DFT results

At the DFT-PBEsol level, MgZn2InGaO6 (space group Pm) (+1% biaxial strain in the (001) plane) shows a theoretical smallest direct gap of 0.862 eV.
At the DFT-r2SCAN level, Y2FeCo2 (space group #71) shows a largest atomic moment of 2.78 μB, a magnetisation of 0.00 T, a size of the spin polarisation at Fermi level of 0.00 % and a lead of parallel spins over the best other order of -38 meV per magnetic atom.
According to r2SCAN+U, Y2NiB4O10 (space group P21/c) (at 600 K) has a lattice thermal conductivity within one 100 nm grain (a) of 4.2 W/(m K), a lattice thermal conductivity within one 100 nm grain (b) of 4.2 W/(m K) and a lattice thermal conductivity within one 100 nm grain (c) of 5.6 W/(m K).
According to DFT-HSE06, a neutral Ge-on-Se antisite in PtGeS2Se (space group C2/m) (30-atom cell) has a theoretical widest gap near the Fermi level of 1.694 eV and a theoretical gap between filled and empty levels of 1.694 eV.
According to DFT-r2SCAN, Nb2Pd3 (space group Immm) (+1.5% uniaxial strain along [010]) has a lowest optical phonon at the zone centre (negative if imaginary) of 83.30 cm⁻¹.
According to DFT-r2SCAN, Ca3AlTi2Si3O14F (space group #2) has a field gradient Vzz (F) of 8.96 ×10²¹ V/m² and a field gradient's asymmetry (F) of 0.58.
According to DFT-r2SCAN, Ga6PSb2As3 (space group #1) has a volume of 24.2 Å³/atom.
According to DFT-r2SCAN, Ag3AuSe3 (space group #2) has a volume of 22.7 Å³/atom.
At the DFT-r2SCAN level, BaZrSi3O9 (space group #188) shows a strongest Raman line of 957 cm-1, a strongest Raman line percent of area of 11, a strongest Raman line efficiency of 16 ×10⁻⁹ per cm per sr, a total Raman efficiency of 140 ×10⁻⁹ per cm per sr and a mean electronic permittivity of 2.86.
According to Boltzmann equation in r2SCAN, LiAlO2 (space group I-42d) (temperature: 300) has a mean lattice thermal conductivity in r2SCAN at 300 K of 30.0 W/(m K), a lattice thermal conductivity in its worst direction at 300 K by the Boltzmann equation in r2SCAN of 26.27 W/(m K), a ratio of the best direction's lattice thermal conductivity to the worst's at 300 K by the Boltzmann equation in r2SCAN of 1.43, a mean width of the phonons, as a share of their frequency, at 300 K by the Boltzmann equation in r2SCAN of 0.70 % and a share of the lattice thermal conductivity that is tunnelling between modes at 300 K by the Boltzmann equation in r2SCAN of 2.00 %. Experimentally, LiAlO2 (P41212) has a thermal conductivity of 13.5 W/(m K) (300 K, experimental value quoted from Ortiz et al.).
According to DFT-r2SCAN, InSn (space group #65) has a field gradient Vzz (In) of 6.73 ×10²¹ V/m², a field gradient's asymmetry (In) of 0.02, a quadrupole coupling size (In) of 126 MHz, a highest NQR line (In) of 20.9 MHz, a field gradient Vzz (Sn) of 5.51 ×10²¹ V/m² and a field gradient's asymmetry (Sn) of 0.27.
According to HSEsol, a neutral Au-on-Pd antisite (Au_Pd) in Ca2Pd3Au (space group #166) (24-atom host supercell) has a density of states within about 0.4 eV of the Fermi level of 0.302 states/eV per atom.
According to optB88-vdW, SiGe3S6Se2 (space group #1) (remark: doubtful: it relaxed to a cell whose proportions differ from the given one's by over 8%) has a formation energy of -0.47 eV/atom.
At the HSE06 with spin–orbit coupling level, p-type carriers in pyrite PtN2 shows a highest power factor over relaxation time (with a coefficient of at least 100 microvolt per K, 300 K) of 22 ×10¹⁰ W/(m K² s).
At the revPBE level, β-RuP4 (space group P-1) shows a volume of 16.0 Å³/atom. Measurements on it find a volume of 15.44 Å³/atom (diffraction).
According to r2SCAN+rVV10 with HSE06 band edges, an O dopant on a Sb site (O_Sb) in Ba2AgSb (space group #225) (at the chemical potential limit most favorable to the defect) has a formation energy with Fermi level at valence band top (charge +1) of 2.19 eV and a formation energy with Fermi level at valence band top (charge 0) of 2.41 eV.
At the r2SCAN+rVV10 level, MgPd5P4 (space group #25) shows a formation energy of -0.42 eV/atom.
At the DFT-r2SCAN level, AgCrF7 (space group #62) shows a volume of 14.6 Å³/atom.
At the DFT-r2SCAN level, BaCuInF7 (space group C2/c) (at 300 K) shows a frequency below which heat is carried in 100 nm grains (50%) of 47 cm-1 and a frequency below which heat is carried in 100 nm grains (90%) of 187 cm-1.
According to DFT-HSE06, Zn3V2O8 (space group #12) has a lattice thermal conductivity in its best direction at 300 K by the Boltzmann equation in HSE06 of 3.82 W/(m K).
According to DFT-r2SCAN, Ca2RhGa12 (space group P4/mmm) has a reflectance (450 nm) of 63 %, a reflectance (550 nm) of 61 %, a reflectance (633 nm) of 57 % and a reflectance (650 nm) of 56 %.
According to DFT-PBEsol, Cs2Li2SSe (space group #99) has a formation energy of -1.22 eV/atom.
According to DFT-PBEsol, Ti2BS (space group #166) has a density of 4.45 g/cm³, an energy above competing phases of 196 meV/atom and a states at Fermi level of 0.43 per eV per atom.
At the DFT-PBEsol level, LaNiSn2Ge (space group #107) shows a resistivity at 300 K of 19.9 μΩ cm.